SCAN run on hexagonal molybdenum ditelluride finished: calculated band gap = 0.9 eV; vs measured: band gap = 0.86 eV (2H, 300 K, near-infrared transmission in diamond anvil cell)
r²SCAN run on RbSbF₆ (rubidium hexafluoroantimonate) (No. 148) finished: ratio of bulk to shear moduli (K/G) = 1.73, compressional wave velocity = 2.74 km s⁻¹, shear sound velocity = 1.56 km s⁻¹, average sound velocity = 1.74 km s⁻¹, θ_D = 205 K, minimum lattice contribution to the thermal conductivity = 0.51 W/m·K
r2SCAN+U run on Cu₃Co(OH)₆Cl₂ (No. 4) finished: V/N = 11 Å3/atom
r²SCAN run on Cd2Mn3O8 (C2/m) finished: maximum local moment m_max = 2.54 μB, saturation magnetization = 0.00 T, energy change from FM to the most stable non-FM ordering = -2 meV per magnetic atom
r²SCAN run on La₆Cu₅Al (No. 65) finished: orbital-resolved DOS at E_F for La 5d (eV⁻¹ per La atom) = 0.98, orbital-resolved DOS at E_F for La 4f (eV⁻¹ per La atom) = 0.11, orbital-resolved DOS at E_F for Cu 3d (eV⁻¹ per Cu atom) = 0.12, orbital-resolved DOS at E_F for Al 3p (eV⁻¹ per Al atom) = 0.37
r2SCAN+rVV10 run on Pm4HgS2 (P63/mmc) finished: modulus of rigidity (G) = 25 GPa, Young's modulus of elasticity = 67 GPa
MACE-MPA-0 (machine-learned potential) run on WMoCoAl (No. 216) finished: lowest zone-center optical phonon frequency (negative if imaginary) = 115.5 cm⁻¹
r2SCAN with HSE06 band edges run on FeAs₂ (iron diarsenide) (No. 58), oxygen substituting for arsenic, at the chemical potential limit most favorable to the defect finished: defect formation energy at mid-gap = 2.46 eV
r²SCAN run on RuPt (No. 129) finished: E_form = 0.0 eV per atom
r2SCAN with HSE06 band edges run on Ag₃PSe₄ (No. 31), arsenic substituting for selenium, at (0.23, 0.64, 0.5) on the 4b Wyckoff position (remark: further charges may be stable) finished: acceptor ionization energy (0/−1) = 0.82 eV, acceptor level (0/−1) below E_c = 0.59 eV
HSE run on Sn₃I₄Br₂ (No. 164) finished: calculated smallest valence-to-conduction band separation at the same k-point = 2.29 eV, calculated E_g^SOC = 2.10 eV, calculated direct band gap with SOC = 2.10 eV
r²SCAN run on Ca3Mg2In (Cmmm) finished: modulus of rigidity (G) = 18.5 GPa, Young's modulus of elasticity = 46.0 GPa, transverse contraction ratio = 0.24, theoretical density = 2.62 g/cm3, bulk modulus = 29.9 GPa, universal anisotropy index A^U = 3.4